According to RS-DDH, 4H-GaSe (uniaxially strained by +1% along [11-20]) has a calculated band gap of 1.80 eV. Experimentally, GaSe (P63mc) has a band gap of 3.5 eV (film, 1 layer, 77 K, scanning tunnelling spectroscopy). At the HSE06 level, MoTe2 in No. 187 shows a calculated band gap of 1.28 eV. When MoTe2 (2H) is measured, the band gap is 1.0 eV (indirect). At the HSE06 level, Na2TiV2S6 in C2/m shows a calculated band gap of 1.03 eV. According to r²SCAN, Ba2PaOsO8 in P-1 has a calculated band gap of 0.49 eV. According to HSE06+D3, COSe in R3m (+1.5% biaxial strain in the (10-10) plane) has a calculated band gap of 5.34 eV. At the GW (G0W0@HSE06) level, B3NO6 in P1 (start: HSE06) shows a calculated band gap of 5.97 eV. According to r²SCAN, MgCdSSe in No. 156 ((0001) in-plane biaxial strain of +2%) has a calculated band gap of 1.81 eV. At the r²SCAN level, PuIr3B2 in No. 191 shows a calculated band gap of 0.00 eV. At the DD-r²SCANH with spin-orbit coupling level, WO3 in No. 157 shows a calculated band gap of 4.12 eV. Measurements on WO3 (P21/c) find a band gap of 2.8 eV (approximate). According to HSE06, ScInSeS in No. 160 has a calculated band gap of 0.91 eV. At the HSE06 level, ZrIr2Co in No. 123 ((100) in-plane biaxial strain of -2.4%) shows a calculated band gap of 0.00 eV. According to HSE06, InGaO3 in No. 161 has a calculated band gap of 3.43 eV. Measurements on InGaO3 (β-Ga2O3 type, C2/m) find a band gap of 3.3 eV (approximate).